First-principles data

Task: estimate the r2SCAN+rVV10 result for CdZn2Te3 [No. 9].
Answer: bulk elastic modulus 49 GPa

Task: estimate the r2SCAN result for Ca2CuIrO6 [C2/m].
Answer: bulk elastic modulus 110 GPa

Task: estimate the r2SCAN+U result for Ba2CoInO5 [No. 4].
Answer: bulk elastic modulus 78 GPa

Q: What does r2SCAN give for NaTiPdAgBi2 [No. 24]?
A: The bulk elastic modulus is 68 GPa.

Task: estimate the r2SCAN+rVV10 result for Cu3SbTe4 [No. 121].
Answer: bulk elastic modulus 57 GPa

Q: What does r2SCAN give for V2GeN [P63/mmc]?
A: The bulk elastic modulus is 160 GPa.

Task: estimate the r2SCAN+rVV10 result for C20H28S4 [P-1].
Answer: bulk elastic modulus 11 GPa

Q: What does r2SCAN give for Ir2VSn [No. 139]?
A: The bulk elastic modulus is 232 GPa.

Q: What does EAM (force field) give for MgTi2Pd3 [P4/mmm] (remark: doubtful: it relaxed to a cell whose proportions differ from the given one's by over 8%)?
A: The bulk elastic modulus is 108 GPa.

Q: What does r2SCAN+rVV10 give for HfNbONS2 [No. 4]?
A: The bulk elastic modulus is 164 GPa.

Q: What does PBEsol give for InAl4P5 [Cm]?
A: The bulk elastic modulus is 83 GPa.

Task: estimate the PET-OMat-S (machine-learned potential) result for V3CuN [Pm-3m].
Answer: bulk elastic modulus 211 GPa

Task: estimate the r2SCAN result for Ni3AuO [No. 221].
Answer: bulk elastic modulus 202 GPa

Task: estimate the r2SCAN result for ZrTi5Ru6 [No. 71].
Answer: bulk elastic modulus 221 GPa

Task: estimate the r2SCAN result for CrThS3 [Pnma].
Answer: bulk elastic modulus 80 GPa

Q: What does MACE-MPA-0 (machine-learned potential) give for BaRuAs [No. 129]?
A: The bulk elastic modulus is 29 GPa.

When CsPbBr3 (Pnma) is measured, the bulk modulus is 17.5 GPa (orthorhombic perovskite, 300 K, high-pressure synchrotron powder XRD).
Q: What does r2SCAN+rVV10 give for orthorhombic CsPbBr3 [Pnma]?
A: The bulk elastic modulus is 19 GPa.

In experiments on CaTiO3 (orthorhombic perovskite, Pnma), the bulk modulus is 181 GPa (300 K, high-pressure XRD equation of state).
Q: What does r2SCAN give for CaTiO3 [R3c]?
A: The bulk elastic modulus is 150 GPa.

In the lab, NiO (Fm-3m) shows a bulk modulus of 205 GPa.
Task: estimate the PET-OMAD-S (machine-learned potential) result for NiO [No. 131].
Answer: bulk elastic modulus 203 GPa

As measured, KNbO3 (orthorhombic, Amm2) has a bulk modulus of 143 GPa (300 K, isothermal, Murnaghan fit up to 12 GPa, X-ray diffraction under pressure).
Q: What does r2SCAN0 give for KNbO3 [No. 221]?
A: The bulk elastic modulus is 215 GPa.

Task: estimate the r2SCAN result for AgAl3As2Se2 [Fmm2].
Answer: bulk elastic modulus 67 GPa

Task: estimate the r2SCAN+U result for Lu6FeV5O24 [I-4m2].
Answer: bulk elastic modulus 148 GPa

Task: estimate the r2SCAN result for Mg2Sc4Zr3N9 [No. 71].
Answer: bulk elastic modulus 214 GPa

Q: What does r2SCAN give for Co2FeAl [No. 123]?
A: The bulk elastic modulus is 199 GPa.